[DD-PBE0] orthorhombic Ge1 O4 Zr1 (No. 65), (001)-plane biaxial strain: -1.5%: computed E_g (direct) = 3.638 eV
[HSE] CdSe (P63/mmc) (remark: doubtful): computed E_g (direct) = 0.868 eV [lab value: CdSe (hexagonal, P63mc): band gap = 1.7 eV]
[TPSS] trigonal C2 Si1 Ti1 (No. 156), at 12 GPa: computed E_g (direct) = 1.040 eV
[HSE] CaCuBiTe3 (P21/m): computed E_g (direct) = 1.558 eV
[PBE0@PBE] hexagonal SnMg2F6 (tin magnesium fluoride) (No. 189), uniaxial [0001] strain of -1%: computed E_g (direct) = 6.104 eV
[M06-SX] trigonal Cd3 Se5 Sn3 Te1 (No. 156): computed E_g (direct) = 0.586 eV
[HSE] Ga3AlN2P2 (R3m), (11-20) surface, 8.8 Å film: computed E_g (direct) = 1.296 eV
[r2SCANh] rhombohedral C1 S1 Sc2 (No. 160), +2% (0001) biaxial strain, out-of-plane dimension fixed: computed E_g (direct) = 1.543 eV
[GLLB-SC] cubic RbTaO3, same cell size and shape as KTaO3: computed E_g (direct) = 4.752 eV
[WC] orthorhombic ordered In0.25Al0.75P0.25As0.75 (No. 25), at 8 GPa: computed E_g (direct) = 1.124 eV
[GGA-PBEsol] orthorhombic ordered K0.5Rb0.5AgO2 (No. 38), at 2.5 GPa: computed E_g (direct) = 1.429 eV
[r²SCAN] triclinic ordered InAl0.5Ga0.5S3 (No. 1), same cell size and shape as In2AlGaSe6: computed E_g (direct) = 2.026 eV
[GW (G0W0@PBE)] hexagonal RbPbAs (rubidium lead arsenide) (No. 186) (remark: doubtful: the result may have an error that comes from the set-up or the analysis): computed E_g (direct) = 0.843 eV
[HSE] trigonal ordered Cd0.875Hg0.125Te (No. 156): computed E_g (direct) = 1.143 eV
[HSE03] monoclinic Mg1 O6 Ru1 Si2 (No. 12): computed E_g (direct) = 2.778 eV, hole conductivity effective mass (directional harmonic mean) = 2.348 m₀
[HISS] TiIrBi (F-43m), at 2 GPa: computed E_g (direct) = 1.837 eV
[TASK] trigonal MgGa2SnO6 (magnesium gallium tin oxide) (No. 164): computed E_g (direct) = 1.937 eV
[HSE] rhombohedral ordered BaS0.5Se0.5 (No. 166): computed E_g (direct) = 3.146 eV
[GGA-PBEsol] rhombohedral Pb1 Se1 Te4 Zn4 (No. 160): computed E_g (direct) = 0.626 eV
[GGA-PBEsol] cubic At1 Ba2 Na1 O6 (No. 225), uniaxial [001] strain of -1.2%: computed E_g (direct) = 1.047 eV
[r²SCAN] rhombohedral CaHfO3 (calcium hafnium oxide) (No. 167): computed E_g (direct) = 4.885 eV
[PBE0-1/3] orthorhombic ordered YSc0.5In0.5N2 (No. 25): computed E_g (direct) = 3.233 eV
[HSE] GaAl4As5 (Imm2): computed E_g (direct) = 2.201 eV
[GGA-PBEsol] monoclinic Ba2 Ge1 O4 (No. 14), same cell size and shape as Sr2GeO4: computed E_g (direct) = 4.728 eV
[PBEsol+D3(BJ)] orthorhombic C5H3I2N (No. 42), at 3 GPa: computed E_g (direct) = 2.850 eV
[rVV10] monoclinic C6H11I3N2O (No. 14): computed E_g (direct) = 2.108 eV
[HISS] orthorhombic Al2 N1 P1 (No. 26), (110) facet, 9.0 Å slab: computed E_g (direct) = 3.150 eV
[HISS] hexagonal LaScO3 (lanthanum scandium oxide) (No. 187), (11-20) facet, 17.8 Å slab: computed E_g (direct) = 3.093 eV [lab value: bulk LaScO3 (Pnma): band gap = 6.0 eV (onset of optical conductivity)]
[TPSSh] K2NaInBr4 (P2/m): computed E_g (direct) = 3.845 eV
[HSE06+D3(BJ)] orthorhombic C1 Se2 (No. 62): computed E_g (direct) = 3.011 eV, hole conductivity effective mass (directional harmonic mean) = 1.073 m₀
[HSE] CdZn4Se5 (R3m), -2.25% biaxial strain in the (0001) plane, other dimensions held: computed E_g (direct) = 1.952 eV, ΔE vs. the undeformed cell = 11.12 meV atom⁻¹, mean in-plane stress σ_∥ (positive = tensile) = -3.426 GPa [lab value: Cd0.2Zn0.8Se (alloy, zincblende, F-43m): band gap = 2.37 eV (film, 300 K, spectroscopic ellipsometry)]
[HISS+SOC] rhombohedral Hf1 Na2 O6 S1 (No. 148): computed E_g (direct) = 6.394 eV, VRH shear modulus G = 107.1 GPa, Hill Young's modulus E_H = 271.8 GPa, C11 = 352.3 GPa, C12 = 125.5 GPa, C13 = 117.0 GPa